Simulation summary

chalcopyrite MgSiP₂ was studied in PET-OMAD-S (machine-learned potential), where its mean atomic volume equals 20.7 Å³ per atom. Experimentally, it has a volume of 20.65 Å³/atom (diffraction).
rhombohedral Li₄Sm₃TbTe₈ (#166) was studied in r²SCAN+rVV10, where its mean atomic volume equals 29.2 Å³ per atom.
Within DFT-PBEsol, rhombohedral CsO₃Cl (#160) is found to have a mean atomic volume of 19.3 Å³ per atom. Measurements on CsO3Cl (R3m) find a volume of 19.67 Å³/atom (298 K, diffraction).
Within DFT-r2SCAN, orthorhombic Ca₂LaGeS₄Cl₃ (#36) is found to have a mean atomic volume of 23.6 Å³ per atom.
rhombohedral SnAs₂Se₂Te₂ (#160) was studied in r²SCAN+rVV10, where its mean atomic volume equals 26.5 Å³ per atom.
monoclinic Ga₂O₃ (uniaxially strained by -2% along [010]) was studied in DFT-r2SCAN, where its mean atomic volume equals 10.4 Å³ per atom. Experiment gives unstrained Ga2O3 (C2/m) a volume of 10.44 Å³/atom (273 K, diffraction).
Nb4C2BiS (P-6m2) was studied in DFT-r2SCAN, where its mean atomic volume equals 15.3 Å³ per atom.
Within DFT-HSE06, Mo3Cr (Immm) (+2% biaxial strain in the (001) plane) is found to have a mean atomic volume of 14.8 Å³ per atom.